Within HSE06 hybrid DFT, Cs(NO3)2 in C2/c, monoclinic is found to have a largest absolute integrated magnetization in any O atomic sphere of 0.14 Bohr magnetons. Al2Ti5N3 in R-3m, rhombohedral was studied in r2SCAN meta-GGA, where its Re(ε) at 633 nm equals -0.38 and its imaginary permittivity ε″ at 633 nm equals 20. The (111) face of ScRuPdGa in F-43m, cubic (outermost layer half a plane of Pd, subsurface Sc) was studied in r2SCAN meta-GGA, where its WF equals 3.48 eV. C6H5ClN6 in Pc, monoclinic was studied in r2SCAN + spin-orbit coupling, where its VB spin splitting equals 0.00 meV and its conduction-band spin splitting equals 0.00 meV. Sr3PBr3 in Pm-3m, cubic was studied in DFT (PBEsol), where its static k value equals 11.2. Within r2SCAN + spin-orbit coupling, MnFe4Si3 in Amm2 is found to have a spin magnetisation of 1.31 T. As measured, MnFe4Si3 (alloy, P63/mcm) has a saturation moment per atom of 0.9523 μB (20 K, vibrating-sample magnetometry). tetragonal Mo5Si3 was studied in r2SCAN meta-GGA, where its L* value equals 78, its CIELAB a* equals 2, its CIELAB b* (+ yellow, − blue) equals -3 and its CIELAB chroma equals 4. Mg2Ag5Ga2 in C2/c, monoclinic was studied in r2SCAN meta-GGA, where its V/N equals 17.9 Å³ per atom. Within r2SCAN+rVV10 shifted to the HSE06 gap, Ba2PdCl6 in P21/c, monoclinic is found to have a n∞ of 1.87, a high-frequency dielectric constant of 3.48, a refractive index at 589 nm of 1.93, a zero-frequency electronic birefringence Δn(0) of 0.070, a refractive-index anisotropy at 589 nm of 0.072 and a V-number of 17. Within r2SCANh, Ba24N8BrF23 in P1, triclinic is found to have a D_calc of 5.06 g cm⁻³. Fe17Ti6O32 in P1, triclinic was studied in r2SCAN+U, where its shear elastic modulus equals 54 GPa and its Young's modulus (Y) equals 146 GPa. A gallium antisite on the niobium site in Ba2GaNbO6 in Fm-3m, cubic was studied in r2SCAN with HSE06 band edges, where its ZPL energy for electron capture by the -1 charge state equals 3.66 eV, its Franck–Condon shift for electron capture at charge -1 equals 0.83 eV, its mean energy of the phonons coupled to electron capture by a center of charge -1 equals 50 meV, its lower limit of the Huang-Rhys parameter for electron capture at q = -1 equals 16.5, its classical nonradiative multiphonon (NMP) barrier for electron capture in charge state -1 equals 2.42 eV and its free-to-bound emission peak (radiative electron capture, initial q = -1) equals 2.83 eV. HfVO4 in P4/nmm, tetragonal was studied in HLE17, where its magnetization M equals 0.17 μB per atom. The (010) face of Rb2Ni(H2P2O7)2·2H2O in P-1, triclinic (outermost layer half a plane of O, subsurface H and O) was studied in r2SCAN+U, where its occupied surface-state energy relative to the VBM equals 0.19 eV and its mean in-plane tensile surface stress equals 0.3 N/m. The (110) face of Ni7Si in Fm-3m, cubic was studied in r2SCAN meta-GGA, where its surface energy per unit area equals 2.44 J/m^2. Within LAK, PbSiP2 in I-42d (on the lattice of CdSiP2) is found to have a DOS near EF (about ±0.2 eV) of 0.151 states/eV per atom. Within r2SCAN meta-GGA, PtGaCrO6 in P42nm, tetragonal (remark: metallic, and in good metals electrons carry most of the heat) is found to have a ratio of bulk to shear moduli (K/G) of 2.34, a compressional wave velocity of 7.07 km/s, a transverse sound velocity of 3.69 km/s, a vm of 4.13 km/s, a Debye temperature (ΘD) of 570 K and a κph,min of 1.7 W/mK. Within HSE06 hybrid DFT, ZnThN2 in Pmmn, orthorhombic is found to have a theoretical bandgap energy of 1.39 eV. Tl2NbCl6 in I4/mmm, tetragonal was studied in HSE06 hybrid DFT, where its theoretical bandgap energy equals 1.44 eV. YTi2Al4 in I4/mmm, tetragonal was studied in HSE06 hybrid DFT, where its DOS near EF (about ±0.2 eV) equals 0.610 states/eV per atom. Nb3SBr7 in P3m1, trigonal was studied in r2SCAN+rVV10 and r2SCAN, where its hole–LO-phonon Fröhlich coupling αh equals 1.66, its hole polaron binding energy equals 39 meV, its polaron effective mass mp* (holes) equals 5.5 m0 and its effective longitudinal optical phonon frequency equals 23 meV. Within r2SCAN+rVV10, Cs2ZrAs2 in Ibam is found to have an electron effective mass me* along the c direction of 0.79 m0, a me* along a of 1.4 m0 and a me* along b of 4.4 m0. Within vdW-DF-cx, Zn3SiGe2P6 in C2, monoclinic is found to have a V/N of 19.5 Å³ per atom. Zn2GeSiP4 in I-4 was studied in r2SCAN meta-GGA, where its maximum longitudinal piezoelectric modulus e equals 0.05 C/m2, its maximum longitudinal piezoelectric coefficient d33* equals 0.4 pC/N, its maximum shear piezoelectric coefficient d equals 1.2 pC/N, its unsigned hydrostatic piezo coefficient dh equals 0.0 pC/N, its longitudinal g_max equals 3.5 mV m/N and its highest electromechanical coupling constant K² (thickness mode) equals 0.0 %.